Simulation summary

Compound & Symmetry & Case & Method & Remark & Result & experiment \\
\hline
Zr$_{2}$CoNiSb$_{2}$ & Fdd2 & substitutional Rh impurity at the Co site, 1 in 4 & HSE06 & - & electronic density of states near the Fermi level (within about 0.4 eV) 0.349 states/eV per atom & - \\
CrSnF$_{5}$ & Immm & - & r2SCAN+U & - & formation energy relative to the convex hull 75 meV/atom; calculated density 3.98 g/cc; energy of formation including the spin-orbit interaction -2.696 eV atom⁻¹ & - \\
EuAu$_{3}$(CN)$_{6}$·3H$_{2}$O & P6$_{3}$/mcm & - & r2SCAN+rVV10 & - & mean atomic volume 13 Å³/atom & volume = 13.95 Å³/atom (296 K, diffraction) \\
CaAu$_{2}$Ge$_{2}$ & I4/mmm & - & r2SCAN & - & gold 5d occupation number per atom 9.7; occupied Au 5d band center relative to the Fermi level -5.15 eV; germanium 4s occupation number per atom 1.6; occupied Ge 4s band center relative to the Fermi level -9.01 eV; germanium 4p occupation number per atom 3.3; occupied Ge 4p band center relative to the Fermi level -3.63 eV & - \\
NbSn$_{2}$PtS$_{8}$ & P2/m & ultrathin sheet, 2 layers & vdW-DF2 & - & cleavage energy 0.2 J/m2 & - \\
Au(111) on CaMoO4(001) (scheelite structure) & - & - & r2SCAN+rVV10 & this method failed a lab check: a work of adhesion's change between two substrates & work of interfacial separation per unit area 0.480 J/m2; W$_{ad}$ (capped at 2γ_metal) 0.476 J/m2; θ$_{c}$ 128 deg & - \\
Ti$_{2}$InGe & P4/mmm & - & vdW-DF2 & - & mean atomic volume 19 Å³/atom & - \\
PbCrSbO6 & P-31c & - & r2SCAN+U & - & valence-band hole effective mass within the ab plane 4.8 m₀; c-axis hole effective mass 7.6 m₀ & - \\
Ca3Pt8Ge & R3m & - & r2SCAN & - & mean imaginary dielectric constant ε₂ due to interband transitions at wavelengths of 800 to 2500 nm 35 & - \\
B2 NdTl & - & - & r2SCAN & - & temperature coefficient of resistance (TCR) at 300 K 0.34 % per K; 77 K resistivity 8.3 uOhm cm; 8 nm wire resistivity at 300 K along the best of three axes 74 uOhm cm; current-weighted electron mean free path at 300 K 11 nm; Drude scattering time τ at 300 K 11 fs; electronic thermal conductivity from the Wiedemann–Franz law at 300 K 20 W/(m K) & - \\
SrLaPdPt & Amm2 & - & r2SCAN & - & mean atomic volume 26 Å³/atom & - \\
CsKAgBr$_{3}$ & P2$_{1}$/m & - & r2SCAN+rVV10 shifted to the HSE06 gap & - & principal index of refraction at λ = 589 nm with vibration direction 42° from c 1.74; RI at 589 nm (vibration direction 27° from a) 1.75; refractive index along the b axis at 589 nm 1.76 & - \\
AgSeS & P2/m & - & r2SCAN & - & enthalpy of formation -0.1 eV atom⁻¹ & - \\
Sn2PbGeSe2Te2 & Pm & -0.8% biaxial strain in the (001) plane & rVV10 & - & strain energy E$_{s}$ 0.898 meV/atom; ⟨σ$_{∥}$⟩ (tension positive) -0.596 GPa & - \\
Na3V5Se10 & P1 & - & r2SCAN & - & mean atomic volume 22 Å³/atom & - \\
UTc$_{2}$Cu & P4/mmm & - & r2SCAN & - & bare plasma frequency ω$_{pl}$ 6.04 eV; Fermi velocity v$_{F}$ (rms) 5.24 ×10⁵ m/s; product of electrical resistivity ρ and carrier mean free path λ 7.42 ×10⁻¹⁶ Ω m²; plasma frequency along the direction where it is lowest 5.28 eV; maximum plasma energy ħω_p 6.38 eV; resistivity–mean free path product along the best axis 6.33 ×10⁻¹⁶ Ω m² & - \\
YInGaN$_{3}$ & P2$_{1}$ & (001)-oriented surface, 10.6 Å film & HSE06 & - & surface EA 2.0 eV & - \\
calcium oxide (CaO) & P4$_{2}$/mnm & - & r2SCAN & - & mean atomic volume 18 Å³/atom & CaO (Fm-3m): volume = 13.92 Å³/atom (300 K, diffraction) \\
Ba$_{3}$SiO & Pnma & electrons in the conduction band & HSE06 with spin–orbit coupling & - & thermopower S with 1e+18 carriers/cm³ at 900 K -134 uV/K; thermopower S with 1e+19 carriers/cm³ at 900 K -334 uV/K; thermopower S with 1e+20 carriers/cm³ at 900 K -211 uV/K; thermopower S with 1e+21 carriers/cm³ at 900 K -86 uV/K & - \\
BaAu$_{2}$S$_{2}$ & I4$_{1}$/amd & - & r2SCAN with spin–orbit coupling & - & Seebeck coefficient along a at zero doping and T = 900 K -92 uV/K; undoped thermopower at 900 K with ∇T along c -1011 uV/K & - \\
Bi$_{5}$FeTi$_{3}$O$_{15}$ & Cm & - & r2SCAN+U & - & mean atomic volume 13 Å³/atom & - \\
Kurrol's salt (sodium metaphosphate) & P2$_{1}$/c & temperature: 300 & HSE06 & - & phonon thermal conductivity along c at 300 K from Boltzmann transport calculations with the HSE06 hybrid functional 0.84 W/(m K) & - \\
Ca$_{4}$MgIr & C2/c & - & r2SCAN & - & R at λ = 450 nm 46 %; R at λ = 550 nm 57 %; R at λ = 633 nm 65 %; R at λ = 650 nm 66 % & - \\
VSe$_{2}$F$_{5}$ & P-1 & - & r2SCAN+U+rVV10 & - & formation energy relative to the convex hull 81 meV/atom; calculated density 4.00 g/cc & - \\
Eu$_{5}$Sn$_{2}$As$_{6}$ & Pbam & - & r2SCAN+rVV10 & - & ρλ along the worst axis 228 ×10⁻¹⁶ Ω m²; degree of transport spin polarisation -29 % & - \\
PaTaVO$_{6}$ & P-31c & - & r2SCAN+U & - & formation energy relative to the convex hull 160 meV/atom; calculated density 8.03 g/cc; energy of formation including the spin-orbit interaction -3.162 eV atom⁻¹ & - \\
Zr$_{2}$PdAu & Fm-3m & - & PET-OMat-S (machine-learned potential) & - & elastic stiffness coefficient c$_{11}$ 119.4 GPa; elastic stiffness coefficient c$_{12}$ 139.3 GPa; elastic stiffness coefficient c$_{44}$ 29.79 GPa & - \\
ytterbium niobate (YbNbO$_{4}$) & C2/c & at 300 K & r2SCAN & - & median phonon MFP for thermal transport 23 nm; median group velocity of heat-carrying phonons 2.8 km s⁻¹; median τ$_{ph}$ (heat carriers) 6.6 ps & - \\
BaIn$_{2}$Se$_{4}$ & Fddd & (001)-oriented surface & r2SCAN & - & surface formation energy 0.4 J/m2 & - \\
NaCeSnCl$_{6}$ & P-31c & - & HSE06 & - & maximum absolute local magnetic moment on Ce (atomic-sphere integration) 0.98 Bohr magnetons & - \\
Ba$_{2}$Ca(BO$_{3}$)$_{2}$ & C2/m & H in an interstitial position, in the growth that favours it most & r2SCAN with HSE06 band edges & - & E$_{form}$ (E$_{F}$ at midgap) 1.60 eV & - \\
YUCl$_{6}$ & R-3 & - & r2SCAN+U & - & formation energy relative to the convex hull 52 meV/atom; calculated density 3.71 g/cc & - \\